Computed values

We ran r2SCAN meta-GGA on Cu2Mg3Sr (P6/mmm, No. 191) and found that its bulk modulus is 46 GPa.
When CaW2Si2C (P4/mmm) is calculated with r2SCAN meta-GGA, the Ca 3d PDOS at E_F (states/eV/Ca atom) is 0.17, the W 5d PDOS at E_F (states/eV/W atom) is 0.72, the Si 3p PDOS at E_F (states/eV/Si atom) is 0.26 and the C 2p PDOS at E_F (states/eV/C atom) is 0.20.
When LiO2Sc (101) (Pnma, No. 62) is calculated with r2SCAN+rVV10, the surface formation energy is 1.18 J/m2.
We ran r2SCAN meta-GGA on In2Pd8Te (P4/mmm, No. 123) and found that its density of states at the Fermi level with spin-orbit coupling is 0.27 per eV per atom.
When Ca4Ga6O13 (I-43m) is calculated with HSE12s, the electron effective mass m* is 0.43 m₀.
We ran AM05 on La2MgNZn (P4/mmm, No. 123) (at 4.5 gigapascals) and found that its lowest q = 0 optical phonon frequency ν_opt (minus sign if imaginary) is 33.51 cm-1.
When O4PtTi (I41md, No. 109) is calculated with HSE06 hybrid DFT, the calculated direct gap E_g^dir is 2.36 eV, the calculated electronic band gap E_g with SOC included is 2.35 eV and the calculated direct band gap with SOC is 2.39 eV.
When AlRh4Ti5 (P4/mmm, No. 123) is calculated with DFT (PBEsol) (remark: without LO-TO splitting), the highest phonon wavenumber at q = 0 (without LO–TO splitting) is 330 cm-1.
We ran DFT (PBEsol) on AlCsSe2 (C2/c, No. 15) and found that its hole effective mass m_h* harmonically averaged over directions is 1.338 m₀, its polycrystalline shear modulus in the Voigt-Reuss-Hill approximation is 7.45 GPa, its polycrystalline Young's modulus (Hill) is 19.12 GPa, its ν_VRH is 0.283 and its isotropic aggregate V_P is 2.490 km/s.
We ran r2SCAN meta-GGA on CrS3Y (Pnma, No. 62) and found that its Y 4d electron count per atom (filled states) is 1.8, its Cr 3d electron count per atom (filled states) is 4.7, its normalized first moment of the occupied Cr 3d projected density of states about the VBM is -2.60 eV, its S 3p electron count per atom (filled states) is 4.7 and its normalized first moment of the occupied S 3p projected density of states about the VBM is -3.39 eV.
We ran r2SCAN+rVV10 with HSE06 band edges on Y on Cu's site in BaYCuSe3 (Cmcm) (remark: further charges may be stable) and found that its charge-state transition level (+1/+2) referenced to the VBM is 1.63 eV, its charge-state transition level (+1/+2) under the CBM is 0.15 eV, its charge-state transition level (0/+1) referenced to the VBM is 1.74 eV and its charge-state transition level (0/+1) under the CBM is 0.04 eV.
When BaCa3Pt (Pm-3m) is calculated with r2SCAN meta-GGA, the volume dependence of the magnetic moment, ∂ln m/∂ln V is 0.30 and the bulk modulus (K) is 28.1 GPa.
When Na2GaPuBr6 (R3) is calculated with r2SCAN+U, the Br 4p electron count per atom (filled states) is 5.4 and the normalized first moment of the occupied Br 4p projected density of states about the VBM is -2.16 eV.
When Ba2O8Ru3 (C2/m, No. 12) is calculated with r2SCAN meta-GGA, the bulk modulus is 119 GPa.
We ran r2SCAN+U on V4O7F5 (P1) and found that its calculated direct gap E_g^dir is 1.33 eV.
When Ba2Ga2LaLuO8 (011) (P21, No. 4) is calculated with r2SCAN meta-GGA, the surface formation energy is 0.97 J/m2.
We ran r2SCAN meta-GGA on CdO7Si2Zr (C2, No. 5) and found that its calculated minimum direct band gap is 4.447 eV.
When Au5PdSr6 (Cmmm, No. 65) is calculated with r2SCAN meta-GGA, the R(450 nm) is 40 %, the R(550 nm) is 45 %, the R(633 nm) is 46 % and the R(650 nm) is 45 %.
When BaCo2O4 (Pmmn, No. 59) is calculated with r2SCAN+U, the pressure coefficient of the band gap dE_g/dP is 6.6 meV/GPa, the calculated change in band gap per unit volumetric strain is -0.98 eV, the calculated dE_g^dir/d ln V is -1.27 eV and the bulk modulus (K) is 149 GPa.
We ran r2SCAN+rVV10 on K2RbTaTe4 (I-42m, No. 121) and found that its Bader partial charge averaged over Rb sites is 0.79 e, its Bader partial charge averaged over K sites is 0.81 e, its Bader partial charge averaged over Ta sites is 1.48 e and its Bader partial charge averaged over Te sites is -0.97 e.
Experiment gives FeO (R-3m) a volume of 10.05 Å³/atom (10 K, diffraction). When FeO (I4/mmm, No. 139) is calculated with rMS-RPBEl (remark: not the ground state), the volume per atom is 10.2 Å3/atom.
We ran r2SCAN meta-GGA on AuK2O2 (I4/mmm, No. 139) and found that its E_hull is 36 meV/atom, its cohesion energy is 3.22 eV per atom, its calculated density is 4.91 g cm⁻³ and its formation energy E_f calculated with spin–orbit coupling (SOC) is -1.077 eV per atom.
When Ba2PdGa3 (Pmm2) is calculated with r2SCAN meta-GGA, the DOS at the Fermi level is 0.34 per eV per atom.
When Al3Ni2RhZr3 (P-62m, No. 189) is calculated with r2SCAN meta-GGA, the bulk modulus is 151 GPa.
We ran r2SCAN+D3(BJ) on AgHg2GaSe2S2 (Fmm2) and found that its hole effective mass m_h* harmonically averaged over directions is 0.540 m₀ and its mixing enthalpy with respect to I-42m AgHg2GaSe4 and I-42m AgHg2GaS4 is 4.891 meV/atom.
When Al2Te4Zn (010) (Pc, No. 7) is calculated with r2SCAN meta-GGA, the surface ionization potential is 5.44 eV.
We ran r2SCAN meta-GGA on Fe2KP2 (I4/mmm, No. 139) and found that its maximum magnetic moment on an individual atom is 2.60 Bohr magnetons, its saturation magnetisation μ_0M_s is 0.00 T and its lowest energy among non-FM spin configurations, referenced to FM is -251 meV per magnetic atom.
When F4FeK (Pnma, No. 62) is calculated with r2SCAN+U, the site-averaged Fe spin moment (incl. induced contributions) is 5 Bohr magnetons.
We ran r2SCAN meta-GGA on LaYGaSn (Amm2) and found that its shear modulus G is 41.4 GPa, its Young's modulus E is 102 GPa, its Poisson's ratio (μ) is 0.23, its calculated density is 6.16 g cm⁻³, its bulk modulus (K) is 64.0 GPa and its Ranganathan–Ostoja-Starzewski anisotropy index is 0.46.
When Zr3Ni on amorphous Al2O3 is calculated with r2SCAN with HSE06 band edges (remark: a learned potential made the glass; doubtful), the Schottky barrier height for holes is 4.69 eV.
When n-type carriers in C16H6O8Pb2 (C2/m, No. 12) is calculated with r2SCAN + SOC, the Seebeck coefficient α for a doping density of 1e+18/cm³ at 900 K is -693 μV/K, the Seebeck coefficient α for a doping density of 1e+19/cm³ at 900 K is -495 μV/K, the Seebeck coefficient α for a doping density of 1e+20/cm³ at 900 K is -299 μV/K and the Seebeck coefficient α for a doping density of 1e+21/cm³ at 900 K is -119 μV/K.
We ran r2SCAN+rVV10 on KPuSTe (R3m, No. 160) and found that its Pu-projected spin moment magnitude from a calculation with spin-orbit coupling is 4.61 Bohr magnetons and its total spin moment (SOC included) is 4.86 μB per formula unit.